First-principles data

DFT-r2SCAN run on Zr2N2Te (P63/mmc) finished: theoretical density = 6.70 g/cm³, decomposition energy (negative if stable) = -65 meV per atom, cohesive energy per atom = 6.30 eV per atom, DOS at EF = 0.09 per eV per atom
DFT-r2SCAN run on WSc2N4 (I4/mmm) finished: theoretical density = 7.00 g/cm³, cohesive energy per atom = 6.30 eV per atom, DOS at EF = 0.14 per eV per atom
DFT-r2SCAN run on PdGeO4 (P21/c) finished: theoretical density = 6.75 g/cm³, decomposition energy (negative if stable) = 4 meV per atom, cohesive energy per atom = 4.33 eV per atom
DFT-r2SCAN run on Sc7C2Bi3 (Cmmm) finished: theoretical density = 6.57 g/cm³
r2SCAN+rVV10 run on a-S48Se40As12 (remark: a learned potential made the glass) finished: density (d) = 3.238 g/cm³, elastic modulus (E) = 10.682 GPa, ⟨CN⟩ = 2.123, mean bond distance = 2.250 Å, energy of formation = 0.069 eV per atom
r2SCAN+rVV10 run on a-ZrO2-Ta2O5-Al2O3-HfO2 (molar ratio 43.5:18.4:17.7:20.4) (remark: a learned potential made the glass) finished: mass per unit volume = 6.50 g/cm³
DFT-HSE06 run on Zr2HfSr2O8 (C2/m) finished: theoretical density = 5.554 g/cm³, average nearest-neighbour interatomic distance = 2.130 Å, lattice parameter a = 11.86 Å, cell length b = 6.565 Å, lattice constant c = 5.458 Å, lattice angle β of the conventional cell = 110.8 deg
a learned potential run on a-Al2O3-SrO-SiO2 (molar ratio 36.1:40.8:23.1) finished: mass per unit volume = 3.299 g/cm³, atomic density = 70.808 atoms/nm³, mean cation coordination number = 4.965
optB86b-vdW run on LiThSb2 (Pbcm) finished: theoretical density = 7.82 g/cm³, decomposition energy (negative if stable) = 45 meV per atom, DOS at EF = 0.29 per eV per atom
DFT-r2SCAN run on Cu2NpGe2 (I4/mmm) finished: theoretical density = 9.85 g/cm³
a learned potential run on a-S42.1Ge33Sb13Se11.9 finished: mass per unit volume = 3.875 g/cm³, atomic density = 37.223 atoms/nm³, ⟨r⟩ = 2.802
r2SCAN+rVV10 run on amorphous Al36Mg29Hf25Ti10 oxide (remark: a learned potential made the glass) finished: density (d) = 5.286 g/cm³, elastic modulus (E) = 144.706 GPa, mean cation coordination number = 5.323, mean bond distance = 1.984 Å, energy of formation = -3.325 eV per atom
DFT-r2SCAN run on Sc3YO6 (R3) finished: theoretical density = 4.32 g/cm³, decomposition energy (negative if stable) = 48 meV per atom, cohesive energy per atom = 7.14 eV per atom
DFT-r2SCAN run on AlHfMg (P3) finished: theoretical density = 6.47 g/cm³, decomposition energy (negative if stable) = 43 meV per atom, cohesive energy per atom = 4.16 eV per atom, DOS at EF = 0.46 per eV per atom
DFT-r2SCAN run on Zr2BS MAX phase finished: theoretical density = 5.654 g/cm³, average nearest-neighbour interatomic distance = 2.484 Å, lattice parameter a = 3.521 Å, lattice constant c = 12.33 Å, ⟨d⟩ from the B site to its 6 NNs = 2.410 Å; vs experiment: a = 3.5, c = 12.271 Å (293 K, powder XRD)
r2SCAN+rVV10 run on Mn3Sb2S6 (Cmc21) finished: theoretical density = 4.41 g/cm³, decomposition energy (negative if stable) = 42 meV per atom, cohesive energy per atom = 3.84 eV per atom
r2SCAN+rVV10 run on NbCs2SeBr5 (I4mm) finished: theoretical density = 4.59 g/cm³, decomposition energy (negative if stable) = -1 meV per atom, cohesive energy per atom = 3.56 eV per atom
r2SCAN+rVV10 run on amorphous Zn65Sn35 oxide (remark: a learned potential made the glass) finished: density (d) = 6.083 g/cm³, elastic modulus (E) = 107.299 GPa, mean cation coordination number = 4.848, mean bond distance = 2.022 Å, energy of formation = -1.648 eV per atom
r2SCAN+rVV10 run on amorphous As23Sb23Se54 (remark: a learned potential made the glass) finished: mass per unit volume = 4.93 g/cm³
r2SCAN+rVV10 run on Ag2CrO4 (Pnma) finished: theoretical density = 5.88 g/cm³, decomposition energy (negative if stable) = 9 meV per atom, cohesive energy per atom = 4.26 eV per atom; vs experiment: density = 5.62 g/cm³ (298 K)
DFT-PBEsol run on Ni2CoB (Pnma) finished: theoretical density = 8.56 g/cm³, decomposition energy (negative if stable) = 52 meV per atom, DOS at EF = 1.07 per eV per atom
r2SCAN+rVV10 run on AlZr3C2 MAX phase finished: theoretical density = 5.65 g/cm³, decomposition energy (negative if stable) = 21 meV per atom, cohesive energy per atom = 7.05 eV per atom, DOS at EF = 0.26 per eV per atom; vs experiment: density = 5.77 g/cm³ (theoretical density from lattice parameters)
DFT-r2SCAN run on Sn8Ni4Pt3Pd (I4mm) finished: theoretical density = 10.73 g/cm³, average nearest-neighbour interatomic distance = 2.636 Å, lattice parameter a = 7.369 Å, lattice constant c = 10.70 Å, average distance d_avg from Pd to the 10 nearest atoms = 2.900 Å, average distance d_avg from Pt to the 10 nearest atoms = 2.903 Å
r2SCAN+U run on GeVF5 (C2/c) finished: theoretical density = 3.68 g/cm³
DFT-r2SCAN run on W9C (Amm2) finished: theoretical density = 18.64 g/cm³, decomposition energy (negative if stable) = 61 meV per atom, cohesive energy per atom = 7.91 eV per atom, DOS at EF = 0.33 per eV per atom
r2SCAN+rVV10 run on a-HfO2-TiO2-ZrO2 (39 mol% TiO2 and 10 mol% ZrO2, balance HfO2) (remark: a learned potential made the glass) finished: mass per unit volume = 6.92 g/cm³
DFT-r2SCAN run on TiSi2N4 (R-3) finished: theoretical density = 3.31 g/cm³, cohesive energy per atom = 6.06 eV per atom
DFT-PBEsol run on PtCo5 (P-62m) finished: theoretical density = 12.07 g/cm³, average nearest-neighbour interatomic distance = 2.488 Å, lattice parameter a = 4.385 Å, lattice constant c = 4.046 Å, ⟨d⟩ from the Pt site to its 12 NNs = 2.531 Å
DFT-r2SCAN run on RuNb2S6 (Cm) finished: theoretical density = 4.49 g/cm³, decomposition energy (negative if stable) = -36 meV per atom, cohesive energy per atom = 5.18 eV per atom
a learned potential run on amorphous Si78Sr22 oxynitride with 18% N finished: mass per unit volume = 2.943 g/cm³, atomic density = 69.930 atoms/nm³, mean cation coordination number = 4.619
DFT-r2SCAN run on Ba2RuO6 (Pbcm) finished: theoretical density = 4.43 g/cm³, decomposition energy (negative if stable) = 113 meV per atom, cohesive energy per atom = 4.87 eV per atom
r2SCAN+rVV10 run on AlGaCu2Se4 (I-4) finished: theoretical density = 5.22 g/cm³, decomposition energy (negative if stable) = 1 meV per atom, cohesive energy per atom = 3.88 eV per atom